DFT results

Crystal & Space group & Functional & Remark & Result & expt. \\
\hline
Ta$_4$Be$_2$C$_5$ & P$\bar{3}$m1, no. 164 & r2SCAN & - & a-axis plasma frequency 5.97 eV; b-axis plasma frequency 5.97 eV; intraband plasma frequency for c-axis polarisation 2.28 eV & - \\
C$_{11}$H$_8$N$_2$OPbS & P$\bar{1}$, no. 2 & r2SCAN+rVV10 & - & energy separation between the two highest valence bands 0.00 eV & - \\
CsNiS & C2/m, no. 12 & r2SCAN+rVV10 & - & volume 26 Å^3/atom & - \\
Y$_5$Pb$_3$ & P6$_3$/mcm, no. 193 & r2SCAN & - & elastic shear modulus 44.0 GPa; Young modulus 107 GPa; Poisson's ratio 0.21; density ρ 7.52 g cm⁻³; incompressibility K 61.5 GPa; universal anisotropy factor A$_U$ 0.07 & - \\
Y$_2$NiIn$_3$ & Pmm2, no. 25 & r2SCAN & - & EFG V$_{zz}$ (Ni) 4.66 ×10²¹ V/m²; EFG asymmetry parameter η at the Ni site 0.60; magnitude of C$_Q$(Ni) 18.3 MHz; highest nuclear quadrupole resonance frequency of nickel 9.66 MHz & - \\
BaAg$_2$Au & R$\bar{3}$m, no. 166 & r2SCAN & - & abs. cross section per particle volume (small sphere in water, 400–700 nm) 36 μm²/μm³; abs. cross section per particle volume (small sphere in water, 700–1350 nm) 6.5 μm²/μm³ & - \\
YNiC2 & Amm2 & PBE0 & - & Debye temp. 620 K & YNiC2 (Cm): Debye temperature = 620 K (polycrystal, calorimetric, relaxation calorimetry) \\
PbRe$_2$O$_6$ & R$\bar{3}$m, no. 166 & r2SCAN & metallic, and in good metals electrons carry most of the heat & B/G 1.74; longitudinal sound velocity v$_L$ 4.71 km/s; transverse acoustic velocity 2.69 km/s; average sound speed v$_{avg}$ 2.98 km/s; Debye temp. 378 K; theoretical minimum κ$_L$ 1.0 W m-1 K-1 & - \\